First-principles data

Task: estimate the PBEsol+DMFT result for Pt₃Ni₃Mg₂ (space group Pmmm).
Answer: long-time d-shell moment in the paramagnet (maximum over sites) 0.380 μB, largest equal-time local magnetic moment of any d shell 1.021 μB and m*/m_band 2.057

Q: What does MACE-MPA-0+D3(BJ) (machine-learned potential) give for Ga₆Se₅S (space group P3m1) (pressurized to 1.5 GPa)?
A: The V/N is 23.3 Å3/atom.

Task: estimate the r²SCAN result for CaNiZn (space group C2/m).
Answer: Ca-3d N(E_F) per eV per Ca atom 0.37, Ni-3d N(E_F) per eV per Ni atom 0.54 and Zn-3d N(E_F) per eV per Zn atom 0.010

Q: What does r²SCAN with spin–orbit coupling give for NbSe2Br2 (space group P-1) (remark: The undoped crystal's own electrons and holes change the coefficient by 10 μV/K or more up to 10¹⁸ per cm³ at 900 K, and the second set's often at heavier doping and lower temperature too. Those values hang on the gap, and on giving electrons and holes the same relaxation time. r2SCAN usually makes a gap too narrow. HSE06 gives these bands a gap of 1.84 eV)?
A: The Seebeck coefficient along the most conductive principal axis at 600 K without doping is -934 μV/K, the Seebeck coefficient along the most conductive principal axis at 900 K without doping is -698 μV/K, the 600 K undoped thermopower along the axis of second-highest σ is 625 μV/K, the 900 K undoped thermopower along the axis of second-highest σ is 403 μV/K, the Seebeck coefficient S of the undoped material at 600 K along the principal axis of lowest conductivity is -13 μV/K and the Seebeck coefficient S of the undoped material at 900 K along the principal axis of lowest conductivity is 51 μV/K.

Q: What does r²SCAN give for LaAsS (space group Pnma)?
A: The VB1–VB2 splitting is 0.00 eV.

When BiTaO4 (Pnna) is measured, the volume is 13.72 Å³/atom (diffraction).
Task: estimate the HSE result for β-BiTaO₄.
Answer: V/N 13.7 Å3/atom

Q: What does r²SCAN+rVV10 with HSE06 band edges give for a nitrogen substitutional on selenium (NSe) in Ag₂InGaSe₄ (space group I4̄) (under the most favorable growth conditions for the defect)?
A: The formation energy ΔE_f with the Fermi level at the center of the bandgap is 2.91 eV.

Task: estimate the r²SCAN result for GaCr₃S₅ (space group P1).
Answer: elastic modulus c11 133 GPa, elastic modulus c12 21.6 GPa, elastic modulus c13 29.7 GPa, elastic modulus c22 81.1 GPa, elastic modulus c23 26.8 GPa and elastic modulus c33 91.6 GPa

Task: estimate the r²SCAN result for Sr₃In₃Al₂ (space group C2/m).
Answer: width of the energy range where the principal components of Re ε differ in sign 0.00 eV and average interband ε₂ between 800 and 2500 nm 34

Task: estimate the HSE result for chalcopyrite AgInS2 (space group I-42d).
Answer: minimum vertical separation between the two lowest conduction bands near the CBM (HSE06, up to 5 eV) 2.25 eV

Task: estimate the HSE result for V₂OF₈ (space group P2/c).
Answer: calculated smallest direct gap 4.06 eV and calculated band gap including spin-orbit coupling 4.04 eV

Q: What does r²SCAN give for Mg₄TiN₄ (space group P1̄)?
A: The calculated energy band gap is 2.23 eV.

Task: estimate the GGA-PBEsol result for SrEuCa₁₂ (space group R3̄).
Answer: formation enthalpy 0.02 eV/atom

Task: estimate the r²SCAN+rVV10 result for C6H10S2 (space group P21/c).
Answer: distance to the convex hull 161 meV atom⁻¹, cohesion energy 4.23 eV/atom and mass per unit volume 1.29 g/cm3

Task: estimate the r²SCAN result for Sn₃(P₂O₇)₂ (space group P2₁/c).
Answer: distance to the convex hull 34 meV atom⁻¹, cohesion energy 5.12 eV/atom, mass per unit volume 3.85 g/cm3 and ΔH_f (incl. SOC) -2.107 eV/atom

Q: What does HSE06 with spin–orbit coupling give for mobile holes (h⁺) in Ag₅AsSe₄ (space group P1)?
A: The S (900 K, doping 1e+18 cm⁻³) is 679 μV/K, the S (900 K, doping 1e+19 cm⁻³) is 481 μV/K, the S (900 K, doping 1e+20 cm⁻³) is 286 μV/K and the S (900 K, doping 1e+21 cm⁻³) is 113 μV/K.

Q: What does r²SCAN give for VInSn₄ (space group P4/mcc) (remark: The state that began with all its spins parallel has lost its moments, and lies 100 meV per spin above this order in r2SCAN, which is far less than parallel spins do in the model. So its spins don't follow the model, and none of these values can be relied on)?
A: The magnetic ordering temperature in the mean-field approximation is 1170 K, the Curie–Weiss temperature is -1250 K, the spin wave (SW) bandwidth W_SW is 374 meV and the maximum spin-wave velocity is 180 km s⁻¹.

Task: estimate the r²SCAN result for EuIrSi3 (space group I4mm).
Answer: mean linear expansion coefficient α at 100 K 5.6 10⁻⁶/K, mean linear expansion coefficient α at 200 K 8.7 10⁻⁶/K, mean linear expansion coefficient α at 300 K 9.8 10⁻⁶/K, mean linear expansion coefficient α at 400 K 10.2 10⁻⁶/K, mean linear expansion coefficient α at 500 K 10.5 10⁻⁶/K and mean linear expansion coefficient α at 700 K 10.7 10⁻⁶/K

Q: What does r²SCAN with spin–orbit coupling give for mobile holes (h⁺) in PbS₂ (space group I4/mcm) (remark: The undoped crystal's own electrons and holes change the coefficient by 10 μV/K or more up to 10¹⁸ per cm³ at 300 K, up to 10¹⁹ at 600 K and up to 10¹⁹ at 900 K, and the second set's often at heavier doping and lower temperature too. Those values, of which some even have their sign reversed, hang on the gap, and on giving electrons and holes the same relaxation time. r2SCAN usually makes a gap too narrow. HSE06 gives these bands a gap of 0.25 eV)?
A: The peak thermoelectric power factor per relaxation time at 300 K is 7.1 ×10¹⁰ W/(m K² s), the peak thermoelectric power factor per relaxation time at 600 K is 26 ×10¹⁰ W/(m K² s) and the peak thermoelectric power factor per relaxation time at 900 K is 56 ×10¹⁰ W/(m K² s).

Task: estimate the r²SCAN result for a hydrogen substitutional on oxygen (HO) in amorphous Hf₀.₃₃₃₃O₀.₆₆₆₇ (averaged over sites) (remark: the same calculation in HSE06 failed its lab check; a learned potential made the glass).
Answer: (0/1+) thermodynamic transition level above the valence band edge 3.99 eV, (1-/0) thermodynamic transition level above the valence band edge 3.81 eV and (1-/1+) thermodynamic transition level above the valence band edge 3.90 eV

Q: What does r²SCAN give for a LiSrP(101̄0) slab (space group P6₃/mmc) (Li (out of LiP) termination above P (out of LiP) and 2 Sr)?
A: The half the trace of the surface stress tensor (tensile positive) is 1.2 N/m.

Task: estimate the r²SCAN+U result for Ba₆Y₂Co₄O₁₅ (space group P2/c).
Answer: magnetic moment 0.00 μB per atom

Q: What does r²SCAN+rVV10 give for C12H17NO4S (space group P21)?
A: The effective electron mass in the a direction is 3.2 mₑ, the electron effective mass along the b axis is 11 mₑ and the m_e* (⊥ ab) is 17 mₑ.

Q: What does r²SCAN+U give for CrVF6 (space group R-3)?
A: The Cr-projected mean phonon frequency is 339 cm-1, the V-projected mean phonon frequency is 324 cm-1 and the F-projected mean phonon frequency is 320 cm-1.